Calculated properties

According to HSE06, Br1 Te2 [Cm, No. 8] has a theoretical minimum direct band gap of 1.13 eV, a theoretical band gap with SOC of 0.91 eV and a theoretical Eg^dir (with SOC) of 1.00 eV. When Br1 Te2 (phase not stated) is measured, the optical gap is 0.6 eV (powder, diffuse reflectance). At the r2SCAN level, Pd6Cu5Ge [Cmmm] shows an imaginary dielectric function ε2 (interband only) at 0.5 eV of 52, an imaginary dielectric function ε2 (interband only) at 0.75 eV of 44, an imaginary dielectric function ε2 (interband only) at 1 eV of 38, an imaginary dielectric function ε2 (interband only) at 1.25 eV of 35, an imaginary dielectric function ε2 (interband only) at 1.5 eV of 28 and an imaginary dielectric function ε2 (interband only) at 2 eV of 17. According to r2SCAN, ScCuZn [P-6m2] has a mean Bader effective charge QB of Sc of 1.55 e, a mean Bader effective charge QB of Cu of -0.87 e and a mean Bader effective charge QB of Zn of -0.68 e. According to r²SCAN+rVV10 with HSE06 band edges, a pentatantalum trisilicide (110) [I4/mcm] contact on Ba2NF(0001) [R-3m] (remark: this method failed a lab check: a barrier's change between two metals on one substrate) has a ΦBn of 0.96 eV and a ΦBp of 0.88 eV. At the r²SCAN with HSE06's shift level, a-Ge11Sb43Se25Te21 (remark: a learned potential made the glass) shows a n at 1550 nm of 4.537. At the r2SCAN level, Li2Mg2Rh2InGa [P-4m2] shows an average atomic basin volume of lithium from Bader analysis of 3.4 Å3, an average atomic basin volume of magnesium from Bader analysis of 6.3 Å3, an average atomic basin volume of rhodium from Bader analysis of 29.5 Å3, an average atomic basin volume of indium from Bader analysis of 24.8 Å3 and an average atomic basin volume of gallium from Bader analysis of 19.9 Å3. According to r²SCAN+rVV10, FeCu5Pt2 [I4/mmm] (remark: not the ground state; doubtful: it includes the strain energy of another functional's geometry) has an energy of mixing ΔE_mix (reference states: Fe3Pt and Cu3Pt, both in space group Pm-3m) of 23.83 meV per atom. According to HSE06+D3(BJ), 1T-PdSe2 (P = 4 GPa) has a DOS within ~0.2 eV of EF of 0.308 states/eV per atom and a mean Fermi speed of 5.673 10⁵ m/s. According to r2SCAN, LaMgCu4 [F-43m] has a smallest copper–copper separation d_min of 2.53 angstrom, a nearest-neighbour bond length d(Mg–Cu) of 3.04 angstrom and a nearest-neighbour bond length d(La–Cu) of 3.05 angstrom. At the r2SCAN level, mcbirneyite (Cu3V2O8) shows a nearest-neighbour bond length d(V–O) of 1.66 angstrom and a nearest-neighbour bond length d(Cu–O) of 1.90 angstrom. At the PBE0 level, sillenite-type Bi12TiO20 shows an elastic constant C33 of 119 GPa, an elastic constant C44 of 18.9 GPa and an elastic constant C66 of 18.9 GPa. Experiment gives it a C44 of 24 GPa (295 K). According to HSEsol, LiBiS2 [Fd-3m] has a ΔHf of -0.80 eV atom⁻¹. At the r²SCAN+rVV10 level, the Sr3P2O8(0001) [R-3m]/potassium selenide (111) [Fm-3m] interface shows a work per unit area to separate the interface into two free surfaces of 0.976 J/m2, a shortest interatomic distance across the interface of 2.75 angstrom and a dipole potential step across the interface of -0.214 eV. At the r²SCAN+rVV10 level, C10H8Br4Cu2S8 [P2_1/c, No. 14] shows a C46 of 0.5 GPa. At the HSE06 + SOC level, electrons in In2SeS [R3m] shows a (S²σ/τ)_max at T = 300 K subject to abs(S) ≥ 100 μV/K of 10 ×10¹⁰ W/(m K² s). At the r²SCAN+rVV10 level, the Nb3Te(100) [Pm-3n]/gallium nitride (11-20) [P6_3mc] interface (remark: this method failed a lab check: work of separation) shows a work per unit area to separate the interface into two free surfaces of 2.95 J/m2. At the r2SCAN level, a complex of Hf-site Lu and Hf-site Lu (Lu_Hf–Lu_Hf) in monoclinic HfO2 [P2_1/c, No. 14] shows a ΔE relative to the closest pair (lowest found, q = -2, d = 4.54 Å) of -0.06 eV. At the r2SCAN level, Bi2 Ru1 Zr6 [P-62m, No. 189] shows a reflectance at 450 nm of 47 %, a reflectance at 550 nm of 51 %, a reflectance at 633 nm of 54 % and a reflectance at 650 nm of 54 %. According to r2SCAN, Pt2 Th1 [I4/mmm, No. 139] has a reflection dip wavelength λ_dip of 480 nm and a reflectivity at the bottom of the spectral dip of 45 %. At the PBEsol level, rock salt YAs shows a polycrystalline shear modulus in the Voigt-Reuss-Hill approximation of 55.47 GPa, an E_VRH of 136.2 GPa, an elastic constant C11 of 201.9 GPa, an elastic constant C12 of 23.85 GPa, an elastic constant C44 of 40.01 GPa and a maximum zone-centre phonon frequency ω_max of the modelled cell of 203.2 cm^-1. At the PET-OMAD-S (machine-learned potential) level, Sb3 Se2 Te2 [C2/m, No. 12] shows an average volume per atom of 29.6 Å³/atom. At the r²SCAN+rVV10 level, the TbMg(110) [Pm-3m]/silver gallium sulfide (101) [I-42d] interface shows a shortest interatomic distance across the interface of 2.55 angstrom and a dipole potential step across the interface of -1.00 eV. According to r2SCAN, KCoIrSe3 [P21/m] has an energy above the hull (EAH) of 27 meV per atom, a crystal binding energy relative to isolated atoms of 4.01 eV atom⁻¹, a volumetric mass density of 6.37 g/cm³ and a ΔHf (incl. SOC) of -0.623 eV atom⁻¹. According to TASK, Ca3Mn2O7 [I4/mmm] (remark: not the ground state) has a net magnetization of 0.50 Bohr magnetons per atom.